Computed values

With SevenNet-l3i5 (machine-learned potential), we obtain for LaFeAl4 (Pmma) a ΔH_f of -0.49 eV atom⁻¹. Calculations on LaAu2AlO4 (C2/m) with WC (remark: doubtful: it includes the strain energy of another functional's geometry) yield a ΔH_f of -1.88 eV atom⁻¹. Calculations on Al2ZrS5 (Cmcm) with r²SCAN+rVV10 yield a ΔH_f of -1.39 eV atom⁻¹. Calculations on Cs4ZnSnBi2Te2 (C2/m) with HSE yield a ΔH_f of -0.71 eV atom⁻¹. Calculations on FeAl12 (Im-3) with r²SCAN yield a ΔH_f of -0.05 eV atom⁻¹. With r²SCAN, we obtain for BaMgCuAs2 (I-4m2) a ΔH_f of -0.81 eV atom⁻¹. Calculations on Zr2PtPdAl2 (P-6m2) with mBEEF yield a ΔH_f of -0.98 eV atom⁻¹. With HSE, we obtain for Mg2RhAu4 (I4/mmm) a ΔH_f of -0.41 eV atom⁻¹. With rSCAN, we obtain for HfTiWAl2Ga (P2/m) (superlattice with 2/2 periodicity) (remark: doubtful: it includes the strain energy of another functional's geometry) a ΔH_f of -0.35 eV atom⁻¹. Calculations on Mo3Te2S4 (P3m1) with r²SCAN+rVV10 yield a ΔH_f of -0.68 eV atom⁻¹. With r²SCAN+rVV10, we obtain for C12H8Ag3N3O7 (P-1) a ΔH_f of -0.25 eV atom⁻¹. With vdW-DF3-opt2, we obtain for CsCl-type TiRu a ΔH_f of -0.76 eV atom⁻¹. Experiment gives it a formation enthalpy of -154 kJ/mol (calorimetry). With r²SCAN+rVV10, we obtain for RbGaHfSe3 (P2_1/m) a ΔH_f of -1.24 eV atom⁻¹. Calculations on Mg2MnPd6 (P4_2/mnm) with r²SCAN yield a ΔH_f of -0.52 eV atom⁻¹. With r²SCAN, we obtain for LaAuGa3 (I4mm) a ΔH_f of -0.73 eV atom⁻¹. With r²SCAN, we obtain for ordered Cs0.25Na0.75Li3GeO4 (I4/m) a ΔH_f of -2.08 eV atom⁻¹. Calculations on Th2Cd3Sn3 (Pmmm) with r²SCAN yield a ΔH_f of -0.37 eV atom⁻¹. With r²SCAN, we obtain for Ti5ZnAl2 (I4/mmm) a ΔH_f of -0.27 eV atom⁻¹. With r²SCAN, we obtain for HfSiGe2O8 (P2/m) a ΔH_f of -2.47 eV atom⁻¹. Calculations on C10H5FO3 (P-1) with r²SCAN+rVV10 yield a ΔH_f of -0.34 eV atom⁻¹. With r²SCAN, we obtain for SiO2 (Ima2) a ΔH_f of -3.00 eV atom⁻¹. In experiments on SiO2 (alpha, P3121), the formation enthalpy is -910.94 kJ/mol, or -3.1471 eV/atom (298 K). Calculations on FeNi2Au (I4/mmm) with r²SCAN yield a ΔH_f of 0.00 eV atom⁻¹. With r²SCAN+D3(BJ), we obtain for SrAg6F8 (R-3) (remark: doubtful: it includes the strain energy of another functional's geometry) a ΔH_f of -1.70 eV atom⁻¹. With HSE, we obtain for ordered Ba0.5Sr0.5GeSe2 (P2/m) (remark: doubtful: it includes the strain energy of another functional's geometry) a ΔH_f of -1.11 eV atom⁻¹.